Computed values

GGA-PBEsol run on MoS₈SrW₅ (P1) finished: theoretical band-gap energy = 0.0 eV
r²SCAN run on CaGa₂Te₄ (I422) finished: V/N = 32 Å³ per atom
r²SCAN run on Ag4TeSe2 (C2/m) finished: V/N = 25 Å³ per atom
r²SCAN run on IrMgPdSn (F-43m) finished: average volume of magnesium atoms by Bader partitioning = 5.2 Å³, average volume of iridium atoms by Bader partitioning = 24.3 Å³, average volume of palladium atoms by Bader partitioning = 19.1 Å³, average volume of tin atoms by Bader partitioning = 16.3 Å³
r²SCAN run on CuO₁₂Ru₃ (R3c) finished: Curie temperature = 52 K, magnetic transition temperature from mean-field theory (MFT) = 94 K
GGA-PBEsol run on SrAg2SiSe4 (I-42m) finished: lowest zone-center optical phonon frequency (negative if imaginary) = -32.03 cm⁻¹
r2SCAN+SOC run on Sc2PdAu (P4/mmm), (110) surface, 7.0 Å film finished: surface energy per unit area = 1.3 J m⁻²
HSE run on Sr-åkermanite (distrontium magnesium disilicate) finished: high-frequency dielectric constant = 2.63, real part of the refractive index = 1.62, birefringence = 0.013, below-gap reflectance = 0.056, α_el = 14.0 Å³ per formula unit
r2SCAN+U+rVV10 shifted to the HSE06 gap run on Rb2CrI5 (Cm) finished: zero-frequency electronic refractive index = 2.07, high-frequency dielectric constant = 4.29, refractive index at 589 nm = 2.15, optical anisotropy Δn in the long-wavelength limit = 0.153, birefringence value (Δn) at λ = 589 nm = 0.240, direct optical absorption onset E_onset at 1 μm⁻¹ = 1.66 eV
HSE run on Ni₅O₈ (R-3m) finished: ΔH_f = -1.0 eV per atom
r2SCAN+rVV10 run on Cd(H2PO3)2·H2O (P-1) finished: V/N = 10 Å³ per atom [experimental value: volume 10.47 Å³/atom (diffraction)]
r²SCAN run on CFe₂Mo₄ (Fd-3m) (remark: metallic, and in good metals electrons carry most of the heat) finished: Pugh ratio (K/G) = 2.14, compressional wave velocity = 6.75 km s⁻¹, transverse sound velocity = 3.62 km s⁻¹, average sound velocity = 4.04 km s⁻¹, T_Debye = 512 K, minimal lattice thermal conductivity (k_min) = 1.4 W/m-K